First-principles data

## tetragonal AgHgF4 (space group I4/mcm)
DFT-HSE06 results
calculated Eg^dir: 2.98 eV
bandgap calculated with spin–orbit coupling (SOC): 2.90 eV

## trigonal Zn2MnAlO4(OH)6 (space group P31m)
DFT-r2SCAN results
calculated Eg^dir: 1.95 eV

## hexagonal potassium hydride (space group P63/mmc)
DFT-HSE06 results
calculated Eg^dir: 4.41 eV

## triclinic CsGaH3 (space group P-1)
DFT-HSE06 results
calculated Eg^dir: 4.22 eV
bandgap calculated with spin–orbit coupling (SOC): 4.12 eV

## rhombohedral CrCl3·6H2O (space group R-3c)
DFT-HSE06 results
calculated Eg^dir: 5.10 eV

## cubic magnesium hexafluorotitanate (space group Fm-3m)
DFT-r2SCAN results
calculated Eg^dir: 5.19 eV

## CdGeO3 perovskite (space group Pnma)
DFT-r2SCAN results
calculated Eg^dir: 1.92 eV

## monoclinic RbPb2Cl5 (space group P21/c)
r2SCANh results
calculated Eg^dir: 4.83 eV
lab value: band gap = 4.83 eV (monoclinic)

## Cs2CdV2O6Cl2 (space group Cm)
DFT-HSE06 results
calculated Eg^dir: 4.32 eV
bandgap calculated with spin–orbit coupling (SOC): 4.17 eV

## tetragonal Y2PoO2 (space group I4/mmm)
DFT-r2SCAN results
calculated Eg^dir: 2.23 eV
bandgap calculated with spin–orbit coupling (SOC): 0.86 eV

## rhombohedral TlGdSeS (space group R3m)
DFT-HSE06 results
calculated Eg^dir: 2.03 eV
bandgap calculated with spin–orbit coupling (SOC): 1.95 eV

## monoclinic K3La2ScSe6 (space group C2/m)
r2SCAN+rVV10 results
calculated Eg^dir: 2.56 eV

## orthorhombic CsRb3I4 (space group Cmmm)
DFT-HSE06 results
calculated Eg^dir: 4.91 eV
bandgap calculated with spin–orbit coupling (SOC): 4.57 eV
calculated minimum direct band gap with spin-orbit coupling: 4.57 eV

## orthorhombic KSn3As3 (space group Pnma)
DFT-HSE06 results
calculated Eg^dir: 1.11 eV
bandgap calculated with spin–orbit coupling (SOC): 0.86 eV
calculated minimum direct band gap with spin-orbit coupling: 1.09 eV

## rhombohedral Ba3GdLuS6 (space group R-3c)
DFT-HSE06 results
calculated Eg^dir: 3.09 eV

## triclinic potassium dichromate (space group P-1)
DFT-HSE06 results
calculated Eg^dir: 4.26 eV
bandgap calculated with spin–orbit coupling (SOC): 4.26 eV

## tetragonal Ba2ZrTiN4 (space group P4mm)
DFT-HSE06 results
calculated Eg^dir: 1.92 eV
bandgap calculated with spin–orbit coupling (SOC): 1.87 eV

## rhombohedral CdRuF6 (space group R-3)
DFT-HSE06 results
calculated Eg^dir: 2.38 eV

## K2BrCl8 (space group P-1)
DFT-HSE06 results
calculated Eg^dir: 0.93 eV

## monoclinic KCu3Cl6 (space group C2/m)
DFT-HSE06 results
calculated Eg^dir: 0.43 eV

## orthorhombic Ca5CrN5 (space group Pbcm)
DFT-HSE06 results
calculated Eg^dir: 1.76 eV

## CdCl2-type cobalt chloride
B3LYP results
remark: it relaxed far from the starting structure
calculated Eg^dir: 4.18 eV
lab value: optical gap = 3.35 eV (single crystal, charge-transfer absorption edge)

## tetragonal Cs2KCd2Br7 (space group I4/mmm)
DFT-HSE06 results
calculated Eg^dir: 3.16 eV
bandgap calculated with spin–orbit coupling (SOC): 2.63 eV

## tetragonal LiTlO2 (space group I41/amd)
DFT-HSE06 results
calculated Eg^dir: 2.52 eV

## orthorhombic C3H2N6O2 (space group P212121)
DFT-HSE06 results
calculated Eg^dir: 5.09 eV
bandgap calculated with spin–orbit coupling (SOC): 5.07 eV

## C16H14ClNO4 (space group P-1)
DFT-HSE06 results
calculated Eg^dir: 2.88 eV
bandgap calculated with spin–orbit coupling (SOC): 2.87 eV

## BaCa2O3 (space group P2/m)
DFT-r2SCAN results
calculated Eg^dir: 2.59 eV

## Li3Ni2PdO6 (space group C2/m)
DFT-HSE06 results
calculated Eg^dir: 0.23 eV

## triclinic Rb2Mg(H2P2O7)2·2H2O (space group P-1)
DFT-HSE06 results
calculated Eg^dir: 7.43 eV

## monoclinic C12H14Cl2I4N2Pb (space group P21/c)
DFT-HSE06 results
calculated Eg^dir: 2.85 eV
bandgap calculated with spin–orbit coupling (SOC): 2.10 eV
calculated minimum direct band gap with spin-orbit coupling: 2.10 eV

## trigonal FrP3O8 (space group P-3)
DFT-r2SCAN results
calculated Eg^dir: 5.86 eV
bandgap calculated with spin–orbit coupling (SOC): 5.72 eV
calculated minimum direct band gap with spin-orbit coupling: 5.85 eV

## monoclinic NaSr2InCl8 (space group P2/m)
r2SCAN+rVV10 results
calculated Eg^dir: 4.10 eV